Simulation summary

- AlGaTe4Tl2 [#121]: r²SCAN+rVV10 volume 31 Å³/atom
- AsLaNiPdSb [#129]: r2SCAN nearest neighbours (Ni–As) 2.43 Å, nearest neighbours (Ni–Sb) 2.54 Å, nearest neighbours (Pd–Sb) 2.68 Å, nearest neighbours (La–As) 3.20 Å
- AsCaHMg [#129]: HSE06 (remark: without LO-TO splitting) highest zone-center phonon 897 cm-1
- quadruple perovskite Cu3EuMn4O12: r²SCAN+U reflectance (450 nm) 30 %, reflectance (550 nm) 24 %, reflectance (633 nm) 24 %, reflectance (650 nm) 24 %
- CrCu5 [#65]: HSE06 (remark: not the ground state) formation energy 0.1 eV/atom
- a-Si0.67Nb0.21Zr0.12O2.105: r²SCAN with HSE06's shift (remark: a learned potential made the glass) calculated Tauc gap 4.867 eV, refractive index at 633 nm 1.653
- monoclinic gallium sesquiselenide, selenium vacancy defect, site 4a at 0.13 0.41 0.36, in the growth that favours it most: r²SCAN with HSE06 band edges formation energy with Fermi level in mid gap 0.93 eV
- Zn2Mn2Nb2O9 [P-3c1]: r²SCAN+U bulk over shear modulus 2.89, longitudinal sound speed 6.29 km/s, transverse sound speed 3.06 km/s, mean sound speed 3.44 km/s, Debye temperature 455 K, minimum lattice thermal conductivity 1.4 W/(m K)
- H5OsPu [#63]: r²SCAN shifted to the HSE06 gap calculated onset above band gap 0.05 eV, onset of direct absorption at 10 per μm 2.65 eV, direct absorption at 589 nm 0.00 per μm, efficiency of an ideal solar cell 0.5 μm thick by direct absorption 14.6 %
- Pt3RhZn4 [#123]: r2SCAN shear modulus 58.1 GPa, Young's modulus 159 GPa, Poisson ratio 0.37, density 14.2 g/cm³, hydrostatic bulk modulus 198 GPa, universal anisotropy index 3.0
- Ge2IrNi [#26]: r2SCAN states at the Fermi level 0.29 per eV per atom
- Au4BaLa [#119]: r2SCAN electrons per atom (filled shells, Ba 5p) 6.0, band centre from the Fermi level (filled shells, Ba 5p) -13.68 eV, electrons per atom (filled shells, La 5d) 2.0, band centre from the Fermi level (filled shells, La 5d) -2.71 eV, electrons per atom (filled shells, La 4f) 0.2, band centre from the Fermi level (filled shells, La 4f) -2.36 eV
- Mg3Pd12Pt [P4/mmm]: r2SCAN mean interband ε2 from 800 to 2500 nm 52
- CoY2Zn3 [#8]: r2SCAN states at the Fermi level 0.60 per eV per atom
- amorphous HfO2–Ta2O5 (95.3 mol% HfO2, 4.7 mol% Ta2O5): r²SCAN with HSE06's shift (remark: a learned potential made the glass) calculated Tauc gap 5.136 eV, refractive index at 633 nm 2.105
- Ag2PdAuBr6 [P1]: r²SCAN+rVV10 hole mass (at 3° from [01−1]) 5.2 m_e, hole mass (at 13° from the normal to the bc plane) 10 m_e, hole mass (at 8° from [111]) 24 m_e
- GaNd3NiS7 [#173]: r2SCAN formation energy -1.8 eV/atom
- RuCo5Cu2 [P-6m2]: MACE-MPA-0 (machine-learned potential) formation energy 0.1 eV/atom
- sodium tellurate(IV) (Na2TeO3) [#14]: r2SCAN energy above hull 0.0 meV/atom, cohesive energy 3.78 eV/atom, density 4.26 g/cm³, formation energy with spin-orbit coupling -1.618 eV/atom [expt.: formation enthalpy = -1003 kJ/mol]
- ZnGeF6 [R-3]: r2SCAN rms displacement along one axis at 298 K (Zn) 0.090 Å, rms displacement along one axis at 298 K (Ge) 0.078 Å, rms displacement along one axis at 298 K (F) 0.109 Å
- Rb6Au2OF [R-3m]: r²SCAN+rVV10 volume 32 Å³/atom
- As2CeO8Rb3 [#164]: r²SCAN+U electron effective mass 15.00 m_e
- CoCrGa2Rh4 [#123]: r2SCAN bulk modulus 215 GPa
- AgMg3Pt [#63]: r2SCAN bulk modulus 70 GPa
- SeTb2Te2 [#62], elements: metals: r²SCAN+rVV10 energy of the cheapest swap of two unlike atoms 3.05 eV
- chalcostibite copper antimony disulphide, at 300 K: r²SCAN+rVV10 lattice thermal conductivity (a) 3.7 W/(m K), lattice thermal conductivity (b) 4.8 W/(m K), lattice thermal conductivity (c) 2.0 W/(m K) [expt.: thermal conductivity = 1.5 W/(m K) (300 K)]
- B3N2P [C222]: PBEsol lowest optical phonon at the zone centre (negative if imaginary) 358.5 cm⁻¹
- Na2S4SnZn [#121]: PBEsol lattice constant a 5.439 Å, lattice constant c 13.26 Å, density 3.034 g/cm³, mean distance to the nearest neighbour 2.446 Å, mean distance from Na to its 4 nearest neighbours 2.713 Å
- Au(100) (Fm-3m)/CdTe(100) (F-43m) interface: r²SCAN+rVV10 shortest distance across 2.71 Å, interface dipole -0.461 eV
- CsCl-type caesium iodide: RPBE highest phonon at Γ with LO-TO splitting 70.9 cm⁻¹, LO phonon at Γ 70.9 cm⁻¹ [expt.: zone-centre LO phonon = 85 cm⁻¹ (CsCl type, infrared reflectivity oscillator fit)]
- YSc2 [C2/m]: r2SCAN largest spin moment within a sphere 0.29 μB
- Au5Ca6 [#71]: r2SCAN formation energy -0.8 eV/atom